Computed values

ilmenite LN by DFT-HSE06 -> calculated band gap 5.50 eV; vs measured: LiNbO3 (trigonal, R3c): band gap 4.0 eV
Au2BrI3(010) surface (P-1, No. 2) by r²SCAN+rVV10 -> surface energy 0.23 J/m2
I6InLu (C2, No. 5) by DFT-HSE06 -> calculated band gap 2.40 eV
Ge2O7SnZr (C2, No. 5) by DFT-r2SCAN -> energy of formation -2.19 eV/atom
O3TlY (R-3, No. 148) by DFT-r2SCAN -> calculated least direct gap with spin-orbit coupling 2.28 eV
BPrPt3 (P4mm, No. 99) by DFT-r2SCAN -> permittivity at 633 nm (ε1) 1.5, permittivity at 633 nm (ε2) 36
Ca4Sb2Te (I-42d, No. 122) by r²SCAN+SOC -> undoped Seebeck coefficient (900 K) 481 μV/K
Cd2GeN4Si (I-4, No. 82) by DFT-r2SCAN -> density 6.395 g/cm³, mean distance to the nearest neighbour 1.894 Å, lattice constant a 4.861 Å, lattice constant c 8.387 Å, mean distance from the Cd site to its 4 nearest neighbours 2.271 Å
P2RhSi3 (P1, No. 1) by DFT-r2SCAN (remark: signs depend on the cell's orientation) -> piezoelectric strain coefficient (d21) 0.8 pC/N, piezoelectric strain coefficient (d22) -0.6 pC/N, piezoelectric strain coefficient (d23) -0.1 pC/N, piezoelectric strain coefficient (d24) 0.3 pC/N, piezoelectric strain coefficient (d25) -0.4 pC/N, piezoelectric strain coefficient (d26) 0.5 pC/N
AlO3Si (P-31m, No. 162) by r²SCAN+rVV10 -> lattice thermal conductivity along a at 300 K by the Boltzmann equation in r2SCAN 72.29 W/(m K), lattice thermal conductivity along b at 300 K by the Boltzmann equation in r2SCAN 72.29 W/(m K), lattice thermal conductivity along c at 300 K by the Boltzmann equation in r2SCAN 47.33 W/(m K), free path beyond which half of the heat is carried at 300 K by the Boltzmann equation in r2SCAN 146.7 nm, mean lattice thermal conductivity with one isotope of each element at 300 K by the Boltzmann equation in r2SCAN 64.34 W/(m K), share of the heat-carrying phonons' scattering that is by four-phonon collisions at 300 K by the Boltzmann equation in r2SCAN 1.9 %
CuIn4Ir (P4/mmm, No. 123) by DFT-r2SCAN -> energy of formation -0.18 eV/atom
Rb2FeSe2 (Ibam) by r²SCAN+rVV10 -> mean Bader charge (Rb) 0.78 e, mean Bader charge (Fe) 0.86 e, mean Bader charge (Se) -1.21 e
Al3PtY4 (Pmm2, No. 25), -4.5% equibiaxial strain in (010) by MACE-MPA-0 (machine-learned potential) -> volume 23.0 Å³/atom
NdBr2Cl (Cmcm) by DFT-HSE06 (remark: 4f levels left out) -> calculated band gap 4.13 eV
K2TaNbO6 (R3m), 2 + 2 superlattice by SCAN0 -> calculated band gap 4.75 eV; vs measured: KTa0.5Nb0.5O3 (alloy): band gap 3.6 eV
a-Zr0.8Be0.2O1.8/GaN insulator-semiconductor interface by r²SCAN with hybrid band edges (remark: a learned potential made the glass; this method failed a lab check: barrier for electrons) -> electron barrier 1.436 eV
ZrTa2C3 (Immm), (103) surface by DFT-r2SCAN -> work function 3.31 eV
Bi2HfMgPt2 (Fdd2, No. 43), Zr-on-Hf substitution (Zr_Hf), 1/4 substitution by DFT (LDA) -> calculated gap between filled and empty levels 0.000 eV
Ca4Bi2O (I4/mmm), electrons by HSE06+SOC -> Seebeck coefficient at 600 K (doping 1e+18 per cm³) -434 μV/K, Seebeck coefficient at 600 K (doping 1e+19 per cm³) -244 μV/K, Seebeck coefficient at 600 K (doping 1e+20 per cm³) -105 μV/K
O6TaVZr (P42nm, No. 102) by r²SCAN+U -> rms displacement at 298 K (Zr, c) 0.060 Å, rms displacement at 298 K (Zr, perpendicular to c) 0.074 Å, rms displacement at 298 K (Ta, c) 0.056 Å, rms displacement at 298 K (Ta, perpendicular to c) 0.065 Å, rms displacement at 298 K (V, c) 0.055 Å, rms displacement at 298 K (V, perpendicular to c) 0.064 Å
Zn2Sn2As3N (C2) by r²SCAN+SOC (remark: The undoped crystal's own electrons and holes change the coefficient by 10 μV/K or more up to 10¹⁹ per cm³ at 300 K, up to 10²⁰ at 600 K and up to 10²⁰ at 900 K, and the second set's often at heavier doping and lower temperature too. Those values, of which some even have their sign reversed, hang on the gap, and on giving electrons and holes the same relaxation time. r2SCAN usually makes a gap too narrow. HSE06 gives these bands a gap of 0.27 eV) -> undoped Seebeck coefficient (best conducting, 300 K) -25 μV/K, undoped Seebeck coefficient (best conducting, 600 K) -21 μV/K, undoped Seebeck coefficient (best conducting, 900 K) -28 μV/K, undoped Seebeck coefficient (second, 300 K) -77 μV/K, undoped Seebeck coefficient (second, 600 K) -58 μV/K, undoped Seebeck coefficient (second, 900 K) -55 μV/K
columbite-type MgV2O6 (Pbcn) by DFT-r2SCAN -> strongest infrared line 604 cm-1, strongest infrared line's intensity 1962 km/mol, total infrared intensity 12032 km/mol, highest polar longitudinal frequency 955 cm-1
Al2GaN3 (P-3m1, No. 164), under uniaxial strain of +2% in the [11-20] direction by B1WC -> calculated smallest direct gap 5.331 eV; vs measured: Al2GaN3 (alloy, P63mc): band gap 4.87 eV (film, optical transmittance and reflectance)
InLaS3 (P21/m, No. 11) by DFT-r2SCAN -> hole mass (along [10−1]) 0.41 m_e, hole mass (along b) 2.5 m_e, hole mass (at 3° from [101]) 4.3 m_e
BeS2Zn (Cm, No. 8) by DFT-r2SCAN -> percent change of axes for 1 percent of volume (a) 0.33, percent change of axes for 1 percent of volume (b) 0.36, percent change of axes for 1 percent of volume (c) 0.31
Ag2CuMg (Fm-3m, No. 225) by EAM (force field) -> volume 17.4 Å³/atom
PdBr2 (C2/c) by r²SCAN+rVV10 -> mean phonon frequency (Pd) 146 cm-1, mean phonon frequency (Br) 128 cm-1
Br2ClMnRb (R-3m, No. 166) by r²SCAN+U+rVV10 -> mean electron mass 3.00 m_e
Rb10SSe4 (I4/m, No. 87) by r²SCAN+rVV10 -> mean Bader charge (Rb) 0.76 e, mean Bader charge (Se) -1.52 e, mean Bader charge (S) -1.54 e
Bi2NiGaO6 (R3), at 300 K by r²SCAN+U -> lattice thermal conductivity 4.5 W/(m K), isotopically pure lattice thermal conductivity 4.5 W/(m K), lattice thermal conductivity in 100 nm grains 2.8 W/(m K), lattice thermal diffusivity 1.6 mm²/s, isochoric heat capacity 2.81 MJ/(m³ K), heat capacity weighted anharmonic linewidth percent of frequency 3.6
MnO8Se2Sr (R-3, No. 148) by r²SCAN+U -> magnetisation 0.37 T
Hg2SSn (P21/m, No. 11) by r²SCAN+rVV10 -> field gradient Vzz (Sn) -16.7 ×10²¹ V/m², field gradient's asymmetry (Sn) 0.02, field gradient Vzz (S) 0.90 ×10²¹ V/m², field gradient's asymmetry (S) 0.99, quadrupole coupling size (S) 1.52 MHz, highest NQR line (S) 0.873 MHz